First-principles data

CoFeGe2O6 in C2/c; HSE06; calculated minimum direct band gap: 1.61 eV
KSO2Br in Pmmn; r2SCAN+rVV10; calculated minimum direct band gap: 1.99 eV
Na4GeO3 in Cc; r2SCAN; calculated minimum direct band gap: 2.42 eV
brenkite (Ca2(CO3)F2); HSE06; calculated minimum direct band gap: 7.41 eV
rubidium thallium cobalt bromide (Rb3Tl3CoBr8) in R-3m; HSE06; calculated minimum direct band gap: 3.49 eV; calculated electronic band gap Eg with SOC included: 3.42 eV
indium rhodium oxide (In2Rh3O8) in C2/m; HSE06; calculated minimum direct band gap: 0.60 eV
barium lead magnesium oxide (Ba3Pb2MgO6) in P-3m1; HSE06; calculated minimum direct band gap: 3.26 eV; calculated electronic band gap Eg with SOC included: 2.87 eV; calculated min. direct gap (incl. SOC): 3.11 eV
P-phase NaNbO3 in Pbcm, structure relaxed at the r²SCAN level; CAM-B3LYP; calculated minimum direct band gap: 6.99 eV [lab value: smallest direct gap 4.45 eV (295 K, spectroscopic ellipsometry)]
BaGeO3 in P-1; r2SCAN; calculated minimum direct band gap: 4.07 eV
Ag2MgGeO4 in Pc; HSE06; calculated minimum direct band gap: 2.32 eV
orthorhombic LaTiO3 in Pnma; HSE06; calculated minimum direct band gap: 1.99 eV [lab value: band gap 0.1 eV (300 K, optical conductivity)]
Sr2As2O7 in C2/m; HSE06; calculated minimum direct band gap: 5.61 eV; calculated electronic band gap Eg with SOC included: 5.54 eV
potassium molybdenum oxide (K2MoO4) in C2/m; HSE06; calculated minimum direct band gap: 6.02 eV; calculated electronic band gap Eg with SOC included: 5.87 eV
barium iron platinum antimonide (BaFe3PtSb12) in R-3; r2SCAN; calculated minimum direct band gap: 0.53 eV
strontium tantalum niobium oxide (SrTaNbO4) in Pmc21; HSE06; calculated minimum direct band gap: 2.48 eV